First-principles data

Formula  Space group  System  lab value  Theory  Result
RhAuS$_{2}$  R-3m  at T = 300 K  -  DFT (r2SCAN)  cutoff frequency for 50% of the phonon heat transport 75 cm^-1; cutoff frequency for 90% of the phonon heat transport 171 cm^-1
SrY$_{2}$O$_{4}$ (strontium yttrium oxide)  Fd-3m  holes  -  r²SCAN+SOC  S (600 K, doping 1e+18 cm⁻³) 799 uV/K; S (600 K, doping 1e+19 cm⁻³) 601 uV/K; S (600 K, doping 1e+20 cm⁻³) 402 uV/K; S (600 K, doping 1e+21 cm⁻³) 206 uV/K
WTi$_{2}$Sc  Fm-3m  -  -  DFT (r2SCAN)  density 7.57 g cm⁻³; energy above the convex hull of competing phases 164 meV atom⁻¹; E$_{coh}$ per atom 5.20 eV per atom; total DOS at the Fermi energy 1.02 per eV per atom
V$_{3}$LaO$_{9}$  C222$_{1}$  -  -  DFT (r2SCAN)  average on-site IFC (La) 146 N/m; average on-site IFC (V) 782 N/m; average on-site IFC (O) 251 N/m
InAlAs (31.25% In)/GaAsSb (31.25% Sb) heterostructure, coherently strained to (001)-oriented InP  -  -  -  HSE06+SOC  conduction-band edge of GaAs$_{0.6875}$Sb$_{0.3125}$ above that of In$_{0.3125}$Al$_{0.6875}$As -0.446 eV; valence-band edge of In$_{0.3125}$Al$_{0.6875}$As above that of GaAs$_{0.6875}$Sb$_{0.3125}$ -0.635 eV; computed energy gap of In$_{0.3125}$Al$_{0.6875}$As 1.709 eV; computed energy gap of GaAs$_{0.6875}$Sb$_{0.3125}$ 0.628 eV
IrCo  C2/m  193Ir Mössbauer spectrum  -  DFT (r2SCAN)  Ir isomer shift relative to Ir metal 0.64 mm/s
SnGaAg$_{2}$Ba  P4/nmm  -  -  DFT (r2SCAN)  N(E$_{F}$) with SOC 0.53 per eV per atom
Sn$_{2}$Bi$_{2}$Te$_{2}$S$_{3}$  P-3m1  -  -  DFT (r2SCAN)  e-ph coupling parameter for 0.1 doped holes per atom using the r²SCAN functional 1.71; Allen–Dynes log-average phonon frequency (0.1 holes/atom, r2SCAN) 10.7 meV; r2SCAN superconducting transition temperature from anisotropic theory with 0.1 holes per atom 18.9 K; superconducting critical temperature T$_{c}$ at a hole concentration of 0.1 per atom in r2SCAN 18.2 K
ZnAg$_{2}$SiTe$_{4}$  I-42m  -  -  r²SCAN+rVV10  Ag root mean square displacement (1D RMSD) at 0 K 0.053 Å; Zn root mean square displacement (1D RMSD) at 0 K 0.053 Å; Si root mean square displacement (1D RMSD) at 0 K 0.052 Å; Te root mean square displacement (1D RMSD) at 0 K 0.042 Å
C$_{26}$H$_{28}$N$_{6}$  P-1  -  -  r²SCAN+rVV10 shifted to the HSE06 gap  long-wavelength refractive index 1.71; high-frequency dielectric constant 2.93; refractive index at a wavelength of 589 nm 1.75; zero-frequency electronic birefringence Δn(0) 0.199; Δn(589 nm) 0.220; Abbe number (ν$_{d}$) 29
monoclinic chromium trichloride  -  at the r2SCAN+U+rVV10 geometry  optical gap 3.1 eV (monoclinic layered, optical transmission)  hybrid DFT (HSE06)  computed E$_{g}$ 3.86 eV
Pb$_{2}$Rh  I4/mcm  -  -  DFT (r2SCAN)  average partial charge on rhodium by Bader partitioning -0.51 e; average partial charge on lead by Bader partitioning 0.26 e
PtRu$_{2}$Ta$_{3}$  Pmma  -  -  DFT (r2SCAN)  electric field gradient V$_{zz}$ at Ru 2.89 ×10²¹ V/m²; absolute value of eQV_zz/h at the ruthenium nucleus 32.1 MHz; Ru NQR frequency ν$_{NQR}$ (highest line) 8.85 MHz
double perovskite OsCaBa$_{2}$O$_{6}$  -  -  -  DFT (r2SCAN)  imaginary part of the dielectric constant due to interband transitions at 0.5 eV 1.4; imaginary part of the dielectric constant due to interband transitions at 0.75 eV 0.23; imaginary part of the dielectric constant due to interband transitions at 1 eV 0.02; imaginary part of the dielectric constant due to interband transitions at 1.25 eV 0.00; imaginary part of the dielectric constant due to interband transitions at 1.5 eV 0.00; imaginary part of the dielectric constant due to interband transitions at 2 eV 0.09
In$_{4}$PtPd$_{15}$  P4/mmm  -  -  DFT (r2SCAN)  ρλ along the worst axis 20.6 ×10⁻¹⁶ Ω m²
TeO$_{2}$ (tellurium dioxide)  Ima2  -  TeO2 (paratellurite, P41212): bulk modulus 43.7 GPa (298 K, adiabatic)  DFT (r2SCAN)  incompressibility 34 GPa